First-principles data

According to DFT-r2SCAN, Ba2Sn in P63/mmc has a volume of 41.9 Å³ per atom. At the DFT-HSE06 level, SrSO4 in Cmcm, No. 63 shows a volume of 14.7 Å³ per atom. As measured, SrSO4 (Pnma) has a volume of 12.83 Å³/atom (diffraction). At the r2SCAN+rVV10 level, NaScSbBr7 in P-1, No. 2 shows a volume of 32.2 Å³ per atom. At the PET-MAD-S 1.6 (machine-learned potential) level, intermetallic MoIr3 in P-6m2, No. 187 shows a volume of 14.6 Å³ per atom. When MoIr3 (P63/mmc) is measured, the volume is 14.29 Å³/atom (diffraction). According to MACE-MPA-0 (machine-learned potential), dhcp Ag (pressure: 5 GPa) has a volume of 17.1 Å³ per atom. In experiments on Ag (P63/mmc) at ambient pressure, the volume is 18.04 Å³/atom (diffraction). At the MACE-MPA-0 (machine-learned potential) level, scandium titanium nitride (ScTiN2) in P4/mmm, No. 123 ((1+1) SL) shows a volume of 10.5 Å³ per atom. At the MACE-MPA-0 (machine-learned potential) level, PbSrHf2O6 in P4/mmm shows a volume of 14.3 Å³ per atom. According to DFT-PBE, scandium aluminum silicide (Sc5Al2Si) in Cmcm, No. 63 has a volume of 21.2 Å³ per atom.